Simulation summary

## HoSe$_2$Tl [R$\bar{3}$m]
hybrid DFT (HSE06) results
electronic permittivity: 7.26
refractive index: 2.69
birefringence: 0.143
reflectance below the gap: 0.210
electronic polarisability: 18.2 Å³ per formula unit

## SSeSi [Cmmm]
r²SCAN and r²SCAN+rVV10 results
electronic permittivity: 4.70
ionic permittivity: 1.09
refractive index: 2.17
birefringence: 0.476
reflectance below the gap: 0.136
electronic polarisability: 9.80 Å³ per formula unit

## BaS$_2$Te [Imm2]
r²SCAN and r²SCAN+rVV10 results
electronic permittivity: 5.73
ionic permittivity: 3.28
refractive index: 2.39
birefringence: 0.300
reflectance below the gap: 0.169
electronic polarisability: 17.8 Å³ per formula unit

## vanadium dioxide [C2/m]
r²SCAN+U and HSE06 results
electronic permittivity: 5.76
ionic permittivity: 12.2
refractive index: 2.40
birefringence: 0.542
reflectance below the gap: 0.170
electronic polarisability: 4.86 Å³ per formula unit
experiment: VO2 (P21/c): electronic permittivity 12 (295 K, infrared micro-transmission), refractive index 2.76 (at 3400 nm)

## Sr2YAg5S6 [C2/m]
hybrid DFT (HSE06) results
electronic permittivity: 6.05
refractive index: 2.46
birefringence: 0.125
reflectance below the gap: 0.178
electronic polarisability: 46.4 Å³ per formula unit

## CaCuS$_2$SeY [Cmcm]
hybrid DFT (HSE06) results
electronic permittivity: 5.88
refractive index: 2.43
birefringence: 0.150
reflectance below the gap: 0.173
electronic polarisability: 19.5 Å³ per formula unit

## half-Heusler lithium zinc arsenide
hybrid DFT (HSE06) results
electronic permittivity: 9.66
refractive index: 3.11
birefringence: 0.000
reflectance below the gap: 0.263
electronic polarisability: 9.13 Å³ per formula unit

## Li4Ga3Si3O12Cl [P-43n]
DFT (r2SCAN) results
electronic permittivity: 2.52
ionic permittivity: 2.87
refractive index: 1.59
birefringence: 0.000
reflectance below the gap: 0.051
electronic polarisability: 24.6 Å³ per formula unit

## BiMo$_2$O$_{10}$ [P2$_1$/m]
r²SCAN+rVV10 and HSE06 results
remark: has imaginary modes
electronic permittivity: 4.05
refractive index: 2.01
birefringence: 0.269
reflectance below the gap: 0.113
electronic polarisability: 22.0 Å³ per formula unit
highest polar longitudinal frequency: 1083 cm-1

## BaCrF6 [C2/m]
hybrid DFT (HSE06) results
electronic permittivity: 2.54
refractive index: 1.59
birefringence: 0.054
reflectance below the gap: 0.052
electronic polarisability: 9.01 Å³ per formula unit

## Na3DyCl6 [P21/c]
r²SCAN and r²SCAN+rVV10 results
electronic permittivity: 2.70
refractive index: 1.64
birefringence: 0.010
reflectance below the gap: 0.059
electronic polarisability: 20.9 Å³ per formula unit
highest polar longitudinal frequency: 300 cm-1

## gold(II) sulfate [Pbca]
hybrid DFT (HSE06) results
electronic permittivity: 3.57
refractive index: 1.89
birefringence: 0.293
reflectance below the gap: 0.095
electronic polarisability: 9.52 Å³ per formula unit

## AsCaO$_6$Ta [P$\bar{3}$1c]
DFT (r2SCAN) results
electronic permittivity: 3.76
ionic permittivity: 10.7
refractive index: 1.94
birefringence: 0.295
reflectance below the gap: 0.102
electronic polarisability: 12.8 Å³ per formula unit

## FeGeS [P21/c]
hybrid DFT (HSE06) results
electronic permittivity: 16.0
refractive index: 4.00
birefringence: 0.447
reflectance below the gap: 0.360
electronic polarisability: 8.35 Å³ per formula unit

## chalcopyrite cadmium silicon arsenide [I$\bar{4}$2d]
DFT (r2SCAN) results
electronic permittivity: 11.4
ionic permittivity: 2.48
refractive index: 3.38
birefringence: 0.014
reflectance below the gap: 0.295
electronic polarisability: 17.8 Å³ per formula unit
experiment: electronic permittivity 11.6 (in the basal plane)

## MgO$_{16}$W$_4$Zn$_3$ [P2]
DFT (r2SCAN) results
electronic permittivity: 4.70
ionic permittivity: 12.0
refractive index: 2.17
birefringence: 0.156
reflectance below the gap: 0.136
electronic polarisability: 34.6 Å³ per formula unit